Computed values

According to r²SCAN+rVV10, Cs₂CoTiS₄ [No. 70] has a VB1–VB2 splitting in the spin channel of the VBM of 0.00 eV.
According to r²SCAN+U, LiNi2GaO4 [Cmmm] has a density of 5.95 g/cm³.
According to DFT (r2SCAN), AST zeolite silicon(IV) oxide [No. 225] has a hull distance of 25 meV atom⁻¹, a cohesive energy of 6.45 eV per atom and a density of 1.59 g/cm³. In experiments on SiO2 (phase not stated), the cohesive energy is 6.25 eV per atom (from heats of formation and atomization) and the density is 2.66 g/cm³ (298 K).
At the MACE-MPA-0 (machine-learned potential) level, RuCo₆ [No. 12] (+1% (100) biaxial strain) shows an atomic volume of 11.5 Å3/atom.
According to DFT (r2SCAN), Na4OBr2 [I4/mmm] has an atomic volume of 21.3 Å3/atom. When Na4OBr2 (I4/mmm) is measured, the volume is 21.77 Å³/atom (diffraction).
At the DFT (r2SCAN) level, Sr₂PtCu₃ [No. 25] shows an atomic volume of 22.2 Å3/atom.
According to DFT (r2SCAN), CoPd₄Ni₂Ag [No. 99] has a computed band gap Eg of 0.00 eV.
According to DFT (r2SCAN), LaMnGe [No. 129] (remark: doubtful: it relaxed to a cell whose proportions differ from the given one's by over 8%) has a wavenumber of the lowest-lying optical phonon at the Brillouin zone centre (negative if imaginary) of 93.87 1/cm.
At the DFT (r2SCAN) level, bcc Sn [Im-3m] (remark: has imaginary modes) shows a most negative vibrational frequency of the lattice of -28 1/cm and a maximum phonon frequency of 86 1/cm.
At the DFT (r2SCAN) level, Sr₂TaN₃ [No. 63] shows a me* along c of 0.35 mₑ, a conduction-band effective mass along a of 0.54 mₑ and an effective mass of electrons along the crystallographic b axis of 1.4 mₑ.
According to DFT (r2SCAN), Y₆Pd₂Au [No. 71] has an optical dielectric constant (real part, 633 nm) of -4.6 and an imaginary relative permittivity (2nk) at 633 nm of 20.
At the r²SCAN + spin-orbit coupling level, monoclinic Cu₂SiS₃ [No. 9] shows a 900 K intrinsic carrier concentration of 9.7e+15 cm^-3.
At the r²SCAN+rVV10 level, Bi4Sb3Te [Pm] shows an elastic shear modulus of 15 GPa and a Young's modulus E of 39 GPa.
According to r²SCAN+U, Li₃FeAl₂O₆ [No. 12] has a hull distance of 22 meV atom⁻¹ and a density of 3.73 g/cm³.
At the r²SCAN+rVV10 level, a TeO₂/WSe₂ heterobilayer shows an interlayer binding energy of 16.28 meV Å⁻², an interlayer separation of 3.148 Å and an interface dipole energy of -0.049 eV.
According to DFT (r2SCAN), Sc₆Fe₂Ag [No. 71] has a MFA critical temperature Tc of 906 K, a paramagnetic Curie temperature θp of 906 K and a bandwidth of the spin-wave dispersion of 351 meV.